DFT results

r²SCAN shifted to the HSE06 gap gives K3Mg2PaO6 in C2/m a refractive index at long wavelengths of 1.77, an electronic permittivity of 3.12, a refractive index at 589 nm of 1.79, a birefringence at long wavelengths of 0.040, a birefringence at 589 nm of 0.043 and a Abbe number of 50. r2SCAN predicts that Cu2ZnIn2S5 in Cm (at 300 kelvin) has a cubic forces at classical thermal displacements percent of harmonic of 22, a four phonon percent of heat carrying phonons scattering of 19 and a tunnelling percent of conductivity of 2. r2SCAN predicts that ScCoAs in P-62m has a quadrupole coupling size (Co) of 1.63 MHz and a highest NQR line (Co) of 0.349 MHz. MACE-MPA-0 (machine-learned potential) gives MnGe3S2Te2 in R-3m (remark: without LO-TO splitting) a highest zone-center phonon frequency of 216 cm-1. r²SCAN+rVV10 predicts that Bi12TeO20 in I23 has a density of 9.17 g/cm³, an energy above competing phases of 48 meV/atom and a cohesive energy of 4.02 eV/atom. r2SCAN gives CoNi2Ga in P4/mmm (-2% biaxial strain in the (001) plane) a lattice constant a of 3.537 Å, a lattice constant c of 3.564 Å, a density of 9.163 g/cm³, a mean distance to the nearest neighbour of 2.501 Å, a shortest distance from Co to its first shell of neighbours of 2.501 Å and a longest distance from Co to its first shell of neighbours of 2.511 Å. PBEsol gives Ti2Au in I4/mcm a lowest optical phonon at the zone centre (negative if imaginary) of 69.15 cm⁻¹. r²SCAN+rVV10 predicts that 2H-gallium(III) arsenide has a volume of 22 Å³/atom. In the lab, GaAs (F-43m) shows a volume of 22.59 Å³/atom (diffraction). r²SCAN+rVV10 gives Cu2TeBr6 in R-3 a hole mass (in the ab plane) of 3.4 m_e and a hole mass (along c) of 7.2 m_e. r2SCAN gives Y3TcO7 in C222_1 a nearest neighbours (Tc–O) of 1.87 Å and a nearest neighbours (Y–O) of 2.21 Å. r2SCAN predicts that LaZn2 in Imma has a density of 6.75 g/cm³, an energy above competing phases of -47 meV/atom, a cohesive energy of 2.69 eV/atom and a states at Fermi level of 0.87 per eV per atom. r²SCAN+rVV10 with HSE06 band edges predicts that Ni(001) on SrMoO4(112) (scheelite structure) has an electron barrier of 0.925 eV.